Simulation summary

Experimentally, Ag3PO4 (P-43n) has a = 6.01 Å (H2_1, diffraction). Calculations on Ag3PO4 [P-43n] with LDA yield a unit cell dimension a of 5.884 Å.
With r2SCAN, we obtain for Na2Li2SrP2 [R-3m] a unit cell dimension a of 4.449 Å, a lattice parameter c of 25.55 Å, a ρ of 2.382 g/cm3 and a mean nearest-neighbour (NN) spacing of 2.768 Å.
Calculations on Ag2SiSeTe2 [Cmc21] with r2SCAN yield a unit cell dimension a of 13.14 Å, a lattice constant b of 7.505 Å, a lattice parameter c of 6.907 Å, a ρ of 5.638 g/cm3, a mean nearest-neighbour (NN) spacing of 2.508 Å and a shortest Si–neighbor distance in the first coordination shell of 2.358 Å.
With r2SCAN, we obtain for Al2B3N5 [Imm2] ((001)-plane biaxial strain: +2%) a unit cell dimension a of 2.815 Å, a lattice constant b of 14.00 Å, a lattice parameter c of 3.946 Å, a ρ of 3.342 g/cm3, a mean nearest-neighbour (NN) spacing of 1.650 Å and a shortest Al–neighbor distance in the first coordination shell of 1.834 Å.
With HSE06, we obtain for Ba2HfZrO6 [Fm-3m] (pressure: 5 GPa) a unit cell dimension a of 8.274 Å, a ρ of 7.508 g/cm3, a mean nearest-neighbour (NN) spacing of 2.234 Å, a shortest Zr–neighbor distance in the first coordination shell of 2.078 Å, a d_max from Zr to its first coordination shell of 2.078 Å and a volume change of -2.697 %.
Calculations on W2AuSe4 [Fd-3m] with r2SCAN (remark: doubtful: the cells may be in different spin or electronic states, so their differences needn't come from the stated change) yield a unit cell dimension a of 10.67 Å.
Experimentally, Cr2AlC (P63/mmc) has a = 2.86, c = 12.82 Å (H phase). With PBE+D3, we obtain for chromium aluminum carbide MAX phase [P63/mmc] a unit cell dimension a of 2.816 Å and a lattice parameter c of 12.598 Å.
Experiment gives LiCoO2 (R-3m) a = 2.816, c = 14.056 Å (alpha-NaFeO2 type). With vdW-DF-cx, we obtain for layered LiCoO2 [R-3m] a unit cell dimension a of 2.823 Å and a lattice parameter c of 13.881 Å.
Calculations on Cd3ZnTe3S [Pmm2] (-2% uniaxial strain parallel to [001]) with HSE06 yield a unit cell dimension a of 4.444 Å, a lattice constant b of 9.065 Å, a lattice parameter c of 6.111 Å, a ρ of 5.514 g/cm3, a mean nearest-neighbour (NN) spacing of 2.629 Å and a shortest S–neighbor distance in the first coordination shell of 2.504 Å.
Calculations on In2Ga2Se3Te3 [P2/m] with r2SCAN+D3(BJ) yield a unit cell dimension a of 6.885 Å, a lattice constant b of 4.004 Å, a lattice parameter c of 9.744 Å, a ρ of 6.114 g/cm3, a mean nearest-neighbour (NN) spacing of 2.637 Å and a lattice parameter β (conventional cell) of 90.98 °.
Calculations on Pb3Sn3Se2Te4 [C2/m] with PBEsol yield a unit cell dimension a of 19.31 Å, a lattice constant b of 4.420 Å, a lattice parameter c of 8.852 Å, a ρ of 7.444 g/cm3, a mean nearest-neighbour (NN) spacing of 3.064 Å and a lattice parameter β (conventional cell) of 103.6 °.
With r2SCAN, we obtain for Ag substituting for In in zinc-blende InAs [F-43m] (1 in 16) a unit cell dimension a of 6.089 Å, an average nearest-neighbor distance at the 4-coordinate dopant site of 2.549 Å and a relative variation of the volume per atom of -0.875 %.
Calculations on As on the Ge site in magnesium metagermanate ilmenite (site fraction 1/8) with HSE06 yield a unit cell dimension a of 4.961 Å, a lattice parameter c of 13.76 Å, an average nearest-neighbor distance at the 6-coordinate dopant site of 1.980 Å and a relative variation of the volume per atom of 1.159 %.
With r2SCAN+D3(BJ), we obtain for Ga on the Nb site (next to 3 S and 3 Se) in Nb2Sn2S7Se [P3m1] (site fraction 1/6) a unit cell dimension a of 3.569 Å, a lattice parameter c of 23.69 Å, an average nearest-neighbor distance at the 6-coordinate dopant site of 2.525 Å and a relative variation of the volume per atom of 1.198 %.
With r2SCAN, we obtain for TiCu3O4 [Cm] a unit cell dimension a of 11.72 Å, a lattice constant b of 2.950 Å and a lattice parameter c of 7.261 Å.
Calculations on C10H12O8 [P-1] (at 2 GPa) with HSE06+D3 yield a unit cell dimension a of 4.730 Å, a lattice constant b of 6.955 Å, a lattice parameter c of 8.361 Å, a ρ of 1.677 g/cm3, a mean nearest-neighbour (NN) spacing of 1.165 Å and a shortest C–neighbor distance in the first coordination shell of 1.081 Å.
Calculations on TiSi2C3 [I-4m2] (+1.5% uniaxial strain along [001]) with r2SCAN yield a unit cell dimension a of 3.138 Å, a lattice parameter c of 13.82 Å, a ρ of 3.419 g/cm3, a mean nearest-neighbour (NN) spacing of 1.922 Å, a shortest Ti–neighbor distance in the first coordination shell of 2.029 Å and a d_max from Ti to its first coordination shell of 2.029 Å.
Calculations on Ac4N2S3 [C2/m] with PBEsol yield a unit cell dimension a of 14.13 Å, a lattice constant b of 4.180 Å, a lattice parameter c of 10.82 Å, a ρ of 7.013 g/cm3, a mean nearest-neighbour (NN) spacing of 2.596 Å and a lattice parameter β (conventional cell) of 130.1 °.
As measured, C2H10N2O5 (P21212) has a = 8.027, b = 10.298, c = 3.816 Å (diffraction, on the paper's own axes). With HSE06+D3, we obtain for oxammite (C2H10N2O5) ((100)-plane biaxial strain: +2.4%) a unit cell dimension a of 7.777 Å, a lattice constant b of 10.51 Å, a lattice parameter c of 3.784 Å, a ρ of 1.526 g/cm3, a mean nearest-neighbour (NN) spacing of 1.096 Å and a shortest H–neighbor distance in the first coordination shell of 0.984 Å.
In the lab, LiBaB9O15 (R-3c) shows a = 10.964, c = 17.033 Å (293 K, diffraction). With LDA, we obtain for LiBaB9O15 [R-3c] a unit cell dimension a of 10.811 Å and a lattice parameter c of 17.010 Å.
Calculations on As on the In site in Ni3In [Pm-3m] (site fraction 1/8) with PBEsol yield a unit cell dimension a of 3.664 Å, an average nearest-neighbor distance at the 12-coordinate dopant site of 2.524 Å and a relative variation of the volume per atom of -1.521 %.
With PBEsol, we obtain for MgRuCo2C [P4/mmm] ((001)-plane biaxial strain: +1.5%) a unit cell dimension a of 3.832 Å, a lattice parameter c of 3.949 Å, a ρ of 7.311 g/cm3, a mean nearest-neighbour (NN) spacing of 2.086 Å, a shortest Ru–neighbor distance in the first coordination shell of 1.975 Å and a d_max from Ru to its first coordination shell of 1.975 Å.
As measured, Ni3V2O8 (Cmce) has a = 5.934, b = 11.383, c = 8.238 Å (299 K, diffraction, on the paper's own axes). Calculations on Ni3V2O8 [Cmce] with vdW-DF2 yield a unit cell dimension a of 6.071 Å, a lattice constant b of 11.685 Å and a lattice parameter c of 8.406 Å.
When K2CuPbN6O12 (Fmmm) is measured, a = 10.75, c = 10.5 Å (β, 275 K, pseudotetragonal Fmmm cell, incommensurate structure, on the paper's own axes). With PBEsol, we obtain for K2CuPbN6O12 [Fmmm] a unit cell dimension a of 10.62 Å, a lattice constant b of 10.62 Å and a lattice parameter c of 10.62 Å.